We ran DFT-PBEsol on Cr2Te3 [No. 148] and found that its DOS near E_F (about ±0.2 eV) is 0.342 states/eV per atom, its DOS spin polarization near E_F is 69.95 % and its largest atomic spin magnetic moment is 3.105 μ_B. In the lab, Cr2Te3 (trigonal, Cr-deficient NiAs-type, P-31c) shows an ordered moment of 2.6 μB (for Cr, neutron diffraction).
We ran revTPSS on Ga3AlN2Sb2 [No. 35] (lattice fixed to that of Ga3AlN2As2) and found that its DOS near E_F (about ±0.2 eV) is 0.321 states/eV per atom.
When Ga2SbS4 [I4/m] (+1.6% biaxial strain in the (001) plane) is calculated with LAK (remark: doubtful: a missing or small moment may come from starting with too little spin, or none), the DOS near E_F (about ±0.2 eV) is 0.689 states/eV per atom.
We ran SCAN+rVV10 on Mn4Al3Si [No. 123] (under biaxial strain of +0.75% in the (001) plane) and found that its DOS near E_F (about ±0.2 eV) is 0.736 states/eV per atom, its DOS spin polarization near E_F is -46.18 % and its largest atomic spin magnetic moment is 2.864 μ_B.
When Zr3SSeTe4 [No. 156] is calculated with DFT-PBEsol, the DOS near E_F (about ±0.2 eV) is 0.210 states/eV per atom.
We ran DFT-PBEsol on VAl8 [No. 139] and found that its DOS near E_F (about ±0.2 eV) is 0.606 states/eV per atom, its DOS spin polarization near E_F is 4.64 % and its largest atomic spin magnetic moment is 0.729 μ_B.
We ran TM on Mg3Ti2Ru [No. 123] and found that its DOS near E_F (about ±0.2 eV) is 1.020 states/eV per atom.
When NiZn7 [No. 225] (-3.6% biaxial strain in (111), no Poisson relaxation) is calculated with r2SCAN-L, the DOS near E_F (about ±0.2 eV) is 0.246 states/eV per atom.
When Y2Cr2C3 [No. 12] is calculated with DFT-HSE06, the DOS near E_F (about ±0.2 eV) is 0.372 states/eV per atom.
We ran DFT (LDA) on CaAg2Ge2 [I4/mmm] (+4.5% biaxial strain in the (001) plane) and found that its DOS near E_F (about ±0.2 eV) is 0.314 states/eV per atom.
When MgIrZn2 [No. 119] is calculated with r2SCAN+SOC, the DOS near E_F (about ±0.2 eV) is 0.350 states/eV per atom and the average Fermi velocity is 6.286 10⁵ m/s.
When LuCoIrGe2 [I-4m2] (+1.5% biaxial strain in the (001) plane, other dimensions held) is calculated with DFT-r2SCAN, the DOS near E_F (about ±0.2 eV) is 0.396 states/eV per atom, the total energy per atom referenced to zero strain is 8.029 meV atom⁻¹ and the avg. in-plane stress (+ = tension) is 5.040 GPa.
We ran r2SCAN-L on CoPt3Ni3 [No. 44] and found that its DOS near E_F (about ±0.2 eV) is 1.078 states/eV per atom, its DOS spin polarization near E_F is -64.81 % and its largest atomic spin magnetic moment is 1.928 μ_B.
When Au3Zn2 [No. 139] is calculated with DFT-PBEsol, the DOS near E_F (about ±0.2 eV) is 0.251 states/eV per atom.
When Sc3FeSn [No. 221] is calculated with BLYP, the DOS near E_F (about ±0.2 eV) is 0.828 states/eV per atom.
When ZnCuGaAl [Cmme] is calculated with vdW-DF3-opt1, the DOS near E_F (about ±0.2 eV) is 0.324 states/eV per atom.